crystal; symmetry; case; functional; remark; result; experiment
příbramite (CuSbSe2); Pnma; -; r2SCAN+rVV10; -; volume per atom 23.5 Å³/atom; -
beta-PrZnPO; -; -; DFT-r2SCAN; -; "phonon free energy F_ph(50 K) 43 meV/atom; phonon free energy F_ph(100 K) 40 meV/atom; phonon free energy F_ph(200 K) 25 meV/atom; phonon free energy F_ph(298 K) 1 meV/atom; phonon free energy F_ph(600 K) -113 meV/atom; phonon free energy F_ph(1000 K) -324 meV/atom"; -
FrRbTeF₆; P3, no. 143; -; r2SCAN shifted to the HSE06 gap; -; "long-wavelength limit of the optical refractive index n_∞ 1.60; high-frequency dielectric constant 2.57; index of refraction at 589 nm 1.62; Δn(λ → ∞) 0.061; birefringence (λ = 589 nm) 0.066; Abbe number 46"; -
AmTi₂O₆; C2/m, no. 12; -; DFT-r2SCAN; -; "average Bader volume of Am 15.5 Å3; average Bader volume of Ti 7.0 Å3; average Bader volume of O 13.5 Å3"; -
Ba₈PtSi₂O₁₄; C2/m, no. 12; holes; r2SCAN + spin-orbit coupling; The holes are so heavy that they may hop rather than move in bands, which the calculation assumes; "thermopower at 300 K for a doping level of 1e+18 cm⁻³ 726 μV K⁻¹; thermopower at 300 K for a doping level of 1e+19 cm⁻³ 527 μV K⁻¹; thermopower at 300 K for a doping level of 1e+20 cm⁻³ 327 μV K⁻¹; thermopower at 300 K for a doping level of 1e+21 cm⁻³ 111 μV K⁻¹"; -
cubic potassium germanium fluoride; -; -; GLLB-SC; -; m_e* 0.93 mₑ; -
Mg3CdSe4; P-43m; -; DFT-HSE06; -; "high-frequency dielectric constant 4.64; index of refraction 2.15; birefringence 0.000; reflectivity below the band gap 0.134; electronic polarizability volume 27.9 Å³ per formula unit"; -
In₂BN₂P; Imm2, no. 44; -; HSE12s; -; calculated lowest direct bandgap 0.814 eV; -
BaLa₅Bi₆; C2/m, no. 12; -; r2SCAN+rVV10; -; "shear modulus 21.9 GPa; E 56.9 GPa; lateral contraction ratio ν 0.30; ρ_calc 7.68 g/cc; bulk modulus 47.7 GPa; A_U 2.8"; -
brannerite-type ZnV2O6; C2/m; -; GW (G₀W₀@PBEsol); -; calculated lowest direct bandgap 3.922 eV; smallest direct gap 2.6 eV (powder, diffuse reflectance)
WCo₇; P-6m2, no. 187; -; DFT-r2SCAN; -; Fermi-level density of states 0.96 per eV per atom; -
VPS₄; C2/m, no. 12; -; r2SCAN+rVV10; -; largest spin magnetic moment in an atom-centered sphere 1.64 Bohr magnetons; -
U₂Fe₂Sn(100); P4/mbm, no. 127; 3.6 Å thick layer; MACE-MPA-0 (machine-learned potential); -; surface energy 1.52 J m⁻²; -
ordered Pd₄Te₀.₅S₀.₅; P-4, no. 81; -; r2SCAN+SOC; -; volume per atom 16.0 Å³/atom; -
Ga₀.₉₂₃B₀.₀₇₇N; F-43m, no. 216; random mixed crystal; DFT-HSE06; -; calculated band gap in the presence of spin-orbit coupling 3.24 eV; -
V₀.₅Mo₀.₅; Im-3m, no. 229; random mixed crystal; DFT-r2SCAN; -; volume per atom 14.4 Å³/atom; -
MgTiAgIn; P4mm, no. 99; -; PET-OMat-S (machine-learned potential); -; softest optical mode frequency at q = 0 (negative if unstable) 81.73 1/cm; -
K2IrBr6; Fm-3m; -; DFT-r2SCAN; -; ⟨μ_spin(Ir)⟩ including induced moments 1 Bohr magnetons; -
CsPr(SeO4)2; P-3; -; r2SCAN shifted to the HSE06 gap; -; "long-wavelength limit of the optical refractive index n_∞ 1.61; high-frequency dielectric constant 2.59; index of refraction at 589 nm 1.63; Δn(λ → ∞) 0.029; birefringence (λ = 589 nm) 0.030; Abbe number 53"; -
BaLa₂YRu; P4/mmm, no. 123; -; DFT-r2SCAN; -; "absolute value of eQV_zz/h at the lanthanum nucleus 14.4 MHz; highest ν_NQR(La) 2.86 MHz; electric field gradient V_zz at Y -14.3 ×10²¹ V/m²; EFG asymmetry (Y) 0.00; electric field gradient V_zz at Ru -5.97 ×10²¹ V/m²; EFG asymmetry (Ru) 0.00"; -
Lu5Y11O24; P1; -; DFT-r2SCAN; signs depend on the cell's orientation; "second harmonic generation (SHG) coefficient d11 -0.14 pm/V; second harmonic generation (SHG) coefficient d13 0.08 pm/V; second harmonic generation (SHG) coefficient d12 0.08 pm/V; second harmonic generation (SHG) coefficient d33 -0.01 pm/V; second harmonic generation (SHG) coefficient d23 0.01 pm/V; second harmonic generation (SHG) coefficient d32 0.01 pm/V"; -
(H₃O)₂SnCl₆·8H₂O; P2₁/c, no. 14; -; r2SCAN+rVV10; -; "calculated direct gap E_g^dir 3.80 eV; calculated band gap in the presence of spin-orbit coupling 3.72 eV"; -
Zn₄Ga₄Al; I4/mmm, no. 139; -; DFT-r2SCAN; -; "imaginary part of the interband dielectric function at 3 eV 6.6; imaginary part of the interband dielectric function at 5 eV 1.1"; -
HgCd₅O₆; C2/m, no. 12; -; DFT-r2SCAN; -; "bulk/shear modulus ratio 3.89; longitudinal speed of sound 4.67 km/s; transverse elastic wave velocity v_t 2.04 km/s; Debye velocity 2.31 km/s; Debye temperature θ_D 290 K; amorphous limit of the lattice thermal conductivity 0.87 W/(m·K)"; -